DFT results

Si-Al-O-N glass (cation ratio Si:Al = 79:21, N/(N+O) = 0.51) was studied in r2SCAN+rVV10 (remark: a learned potential made the glass), where its lattice vibrational entropy at 300 K equals 1.38 k_B per atom and its energy of zero-point motion equals 106 meV/atom. Within r2SCAN, harmonic, at constant volume, monoclinic Hf2Ta2O9 (P2/m) is found to have a C_v (r2SCAN, harmonic, T = 298 K) of 246 J/(mol K). MgNbGa2 (P4/mmm) was studied in DFT-PBEsol, where its softest optical mode frequency at q = 0 (negative if unstable) equals 142.0 cm^-1, its average linear CTE at 300 K equals 13.47 ppm/°C, its mean Gruneisen parameter ⟨γ⟩ (300 K) equals 1.836, its constant-pressure heat capacity at 300 K equals 96.76 J/(mol K) and its absolute entropy at 298.15 K equals 128.88 J/(mol K). Within DFT-PBEsol, MgSiO3 post-perovskite (Cmcm) is found to have a softest optical mode frequency at q = 0 (negative if unstable) of 208.8 cm^-1, an average linear CTE at 300 K of 8.592 ppm/°C, a mean Gruneisen parameter ⟨γ⟩ (300 K) of 1.649, a constant-pressure heat capacity at 300 K of 82.65 J/(mol K) and an absolute entropy at 298.15 K of 57.80 J/(mol K). Experiment gives MgSiO3 (Pbca) a Grüneisen parameter of 1.05 (single crystal, 295 K). Experiment gives MgSiO3 (enstatite, Pbca) a heat capacity of 82.5 J/(mol K) (300 K) and a standard entropy of 66.3 J/(mol K) (298.15 K). Experiment gives MgSiO3 (phase not stated) a linear thermal expansion coefficient of 7.8 10⁻⁶/K (ceramic). cubic Ba4Au3Si20 (Pm-3n) was studied in DFT (r2SCAN), where its C_V at 50 K equals 159 J/(mol K), its C_V at 100 K equals 319 J/(mol K), its C_V at 200 K equals 513 J/(mol K), its C_V at 298 K equals 589 J/(mol K), its C_V at 600 K equals 651 J/(mol K) and its C_V at 1000 K equals 664 J/(mol K). tetragonal LaRh2SnSb (P4/nmm) was studied in DFT (r2SCAN), where its energy above the convex hull equals 0.0 meV/atom, its cohesive energy equals 5.03 eV per atom, its density of states at the Fermi level equals 0.53 per eV per atom, its Sommerfeld constant without mass enhancement equals 6.20 mJ/(mol K²), its density equals 8.96 g/cm³ and its DFT+SOC formation energy equals -0.906 eV per atom. Within r2SCAN+rVV10, Y3SnSe2 (C2/c) is found to have an energy above the convex hull of 0.0 meV/atom, a cohesive energy of 5.36 eV per atom, a density of states at the Fermi level of 0.27 per eV per atom, a Sommerfeld constant without mass enhancement of 3.84 mJ/(mol K²), a density of 5.81 g/cm³ and a DFT+SOC formation energy of -1.710 eV per atom. orthorhombic YCuZn3 (Cmcm) was studied in DFT (r2SCAN), where its energy above the convex hull equals 54 meV/atom, its cohesive energy equals 2.80 eV per atom, its density of states at the Fermi level equals 0.51 per eV per atom, its Sommerfeld constant without mass enhancement equals 6.05 mJ/(mol K²) and its density equals 6.74 g/cm³. Within DFT (r2SCAN), Co–Ga–Zr–B glass (75 at.% Co, 12 at.% Ga, 7 at.% Zr and 6 at.% B) (remark: a learned potential made the glass) is found to have a lattice vibrational entropy at 300 K of 3.62 k_B per atom and an energy of zero-point motion of 37.9 meV/atom. Within PBEsol+DMFT, hexagonal ZrNiGe (P63mc) is found to have a γ_el of 2.247 mJ/(mol K²). monoclinic Sr4Pd2Cu (Cm) was studied in DFT (r2SCAN), where its energy above the convex hull equals 49 meV/atom, its cohesive energy equals 3.11 eV per atom, its density of states at the Fermi level equals 0.40 per eV per atom, its Sommerfeld constant without mass enhancement equals 6.65 mJ/(mol K²) and its density equals 4.70 g/cm³. A thin film exposing the (0001) face of RhPd (about 9 Å thick ({0001} on the underlying hexagonal axes), with Li for the outermost Pd) was studied in PBEsol+DMFT, where its γ_el equals 7.038 mJ/(mol K²). Within PBEsol+DMFT, orthorhombic CaVO3 is found to have a γ_el of 9.035 mJ/(mol K²). Experiment gives it a Sommerfeld coefficient of 9.25 mJ/(mol K²) (below 20 K, by heat-pulse calorimetry, on a polycrystal). Within DFT (r2SCAN), hexagonal WIrB4 (P-6m2) is found to have an energy above the convex hull of 59 meV/atom, a cohesive energy of 6.88 eV per atom, a density of states at the Fermi level of 0.31 per eV per atom, a Sommerfeld constant without mass enhancement of 4.32 mJ/(mol K²), a density of 12.38 g/cm³ and a DFT+SOC formation energy of -0.232 eV per atom. Within PBEsol+DMFT, trigonal V2O (P-3m1) (on the lattice of Ti2O) is found to have a γ_el of 26.166 mJ/(mol K²). triclinic Ho2CuGe4O12 (P-1) was studied in DFT (r2SCAN), where its lattice vibrational entropy at 50 K equals 28 J/(mol K), its lattice vibrational entropy at 100 K equals 103 J/(mol K), its lattice vibrational entropy at 200 K equals 253 J/(mol K), its lattice vibrational entropy at 298 K equals 378 J/(mol K), its lattice vibrational entropy at 600 K equals 656 J/(mol K) and its lattice vibrational entropy at 1000 K equals 884 J/(mol K).